Computed values

| Crystal | Space group | System | Method | Calculated band gap [eV] | lab value |
|---|---|---|---|---|---|
| Hg2SbF7 | C2/m | - | HSE06 | 2.73 | - |
| CsLiS$_2$Zn | I$\bar{4}$m2 | - | HSE06 | 3.85 | - |
| GaAlPSe | R3m | - | HSE06 | 1.88 | - |
| rock-salt CsF | Fm-3m | -1% biaxial strain in the (001) plane | HSE06@PBE | 7.43 | unstrained CsF (Fm-3m): band gap = 9.9 eV |
| CaF2 | Fm-3m | - | GLLB-SC | 13.05 | band gap = 12.0 eV (298 K) |
| Be$_2$F$_6$KLi | C2/c | - | r2SCAN | 8.68 | - |
| InP | - | -1% biaxial strain in the (001) plane | WC | 0.53 | unstrained InP (sphalerite, F-43m): band gap = 1.35 eV (at Γ) |
| AgF$_6$KPd | P3m1 | - | DD-r2SCANH with spin-orbit coupling | 4.66 | - |